Simulation summary

Within r2SCAN+rVV10, C12H10CuN4O11 (P-1) is found to have a V/N of 10.1 Å3/atom.

YGaCO (R-3m) was studied in HSE12, where its V/N equals 13.5 Å3/atom.

Within r²SCAN, InTe (Fm-3m) is found to have a V/N of 30.2 Å3/atom. When it is measured, the volume is 29.22 Å³/atom (diffraction).

Within optB88-vdW, K2Ag2Cd2SeS3 (P1) is found to have a V/N of 26.2 Å3/atom.

Within r²SCAN, Ag3AuIn2 (Cmmm) is found to have a V/N of 19.0 Å3/atom.

PbY6O12 (P-1) was studied in r²SCAN, where its V/N equals 14.0 Å3/atom.

Pt4Ag (C2/m) was studied in HISS, where its V/N equals 15.4 Å3/atom.

Within GGA-PBEsol, Mg2LaZnSb3 (P63/mmc) is found to have a V/N of 29.5 Å3/atom.

NaBrO3 (sodium bromate) (P213) was studied in optB86b-vdW, where its V/N equals 14.9 Å3/atom. Experiment gives it a volume of 15.09 Å³/atom (diffraction).

Within r2SCAN+D4, GeAs4Te7 (P-3m1) is found to have a V/N of 28.0 Å3/atom.

AcZn2VN4 (I-42m) (-2% uniaxial strain along [001]) was studied in r2SCAN+rVV10+SOC, where its V/N equals 13.0 Å3/atom.

PtCu3 (R-3m) was studied in SOGGA, where its V/N equals 12.4 Å3/atom.

Within r2SCAN+U, Rb2CaNp3O12 (C2/m) is found to have a V/N of 18.9 Å3/atom.

Within r²SCAN, Mg2Sn3O8 (P4332) is found to have a V/N of 12.7 Å3/atom.

Within r²SCAN, PbPuO5 (C2/c) is found to have a V/N of 17.4 Å3/atom.

ZrW3Si2 (Fmm2) was studied in MACE-MPA-0 (machine-learned potential), where its V/N equals 15.3 Å3/atom.